Simulation summary

Formula & Symmetry & System & Functional & Remark & Result & experiment \\
\hline
monoclinic RhSbS4 & C2/m & - & HSE06+SOC & - & intrinsic thermopower at 900 K 239 μV K⁻¹ & - \\
tetragonal FrBe4As3 & P4/mmm & - & r2SCAN shifted to the HSE06 gap & - & ordinary-ray index of refraction at a wavelength of 589 nm 3.05; refractive index n_c at 589 nm 3.02 & - \\
hexagonal RbPuTe2 & P63/mmc & - & r2SCAN+rVV10 & - & magnetic moment 1.25 Bohr magnetons per atom & - \\
rhombohedral Lu3ScO6 & R-3 & F-for-O substitution (FO), site 18f at 0.03 0.21 0.4, in the growth that favours it most & r2SCAN with HSE06 band edges & - & formation energy in the +1 charge state with the Fermi level at the valence band maximum -4.17 eV; formation energy in the 0 charge state with the Fermi level at the valence band maximum 0.93 eV; formation energy in the -1 charge state with the Fermi level at the valence band maximum 6.78 eV & - \\
orthorhombic La2PdPt2 & Immm & - & r²SCAN & - & imaginary part of the interband dielectric function at 3 eV 13; imaginary part of the interband dielectric function at 5 eV 10 & - \\
B2 NiMn & Pm-3m & -2% uniaxial strain along [001] & r²SCAN & - & average volume per atom 12.4 Å^3/atom & unstrained NiMn (Pm-3m): volume 13.23 Å³/atom (diffraction) \\
tetragonal AgSbSn2 & P4/mmm & - & r²SCAN & - & ρ 7.914 g/cc; ⟨d_NN⟩ 3.122 Å; cell length a 3.293 Å; lattice constant c 9.037 Å; mean distance d_avg of the 12 nearest atoms from the Sb site 3.388 Å & - \\
orthorhombic ScNiCu & Cmcm & - & r²SCAN & - & Drude plasma energy ħΩ_p 4.21 eV; Fermi velocity v_F (rms) 3.81 ×10⁵ m/s; ρ·λ 11.4 ×10⁻¹⁶ Ω m²; lowest plasma frequency ω_p 3.71 eV; largest principal value of ω_p 4.45 eV; resistivity scaling figure of merit ρλ for the best axis 9.60 ×10⁻¹⁶ Ω m² & - \\
monoclinic C8H18N2NiS2 & Pc & - & r2SCAN+rVV10 & - & average Bader volume of N 7.9 Å^3; average Bader volume of H 6.4 Å^3; average Bader volume of Ni 13.9 Å^3; average Bader volume of C 8.2 Å^3; average Bader volume of S 28.6 Å^3 & - \\
trigonal LiSbTeO6 & P-31c & - & r2SCAN+SOC & - & energy separation of the spin-split valence bands 0.00 meV; valence-band spin-splitting strength α_v 0.00 eV Å; conduction-band spin splitting Δ_c 0.00 meV; conduction-band spin-splitting coefficient α 0.00 eV Å & - \\
C12H14O2 & P-1 & - & r2SCAN+rVV10 & - & shear modulus 6.4 GPa; modulus of elasticity 16.6 GPa; negative ratio of transverse to axial strain 0.29; ρ 1.32 g/cc; bulk modulus 11.7 GPa; A_U 7.9 & - \\
tetragonal ordered Sn0.5Ge0.25Si0.25 & I-42d & - & r²SCAN & without LO-TO splitting & top zone-centre optical mode 343 cm^-1 & - \\
monoclinic ordered CaAl0.5Ga0.5TaO5 & C2 & - & r2SCAN+D3(BJ) & - & calculated electronic band gap 4.36 eV & - \\
Au(001) on TiN(001) (rock salt structure) & - & - & r2SCAN+rVV10 & - & interface separation energy 1.74 J/m^2; W_adh (upper limit 2 × metal surface energy) 1.74 J/m^2; angle of contact 75.5 deg; interface spacing 2.63 Å & - \\
rhombohedral Li7TaO6 & R3 & Ta 4f7/2 core electrons & HSE & - & binding energy below the valence band edge 22.73 eV & - \\
triclinic Mn5O9F & P1 & - & r2SCAN+U+rVV10 & - & second-order elastic constant C11 52.5 GPa; second-order elastic constant C12 38.1 GPa; second-order elastic constant C13 45.8 GPa; second-order elastic constant C22 317 GPa; second-order elastic constant C23 69.6 GPa; second-order elastic constant C33 275 GPa & - \\